strontium calcium orthosilicate (P21/c) by an estimate of Ce³⁺'s light (PBEsol ΔSCF and a learned potential's force constants, scaled to measurement) -> estimated Eem (Ce³⁺, 5d→4f) 3.52 eV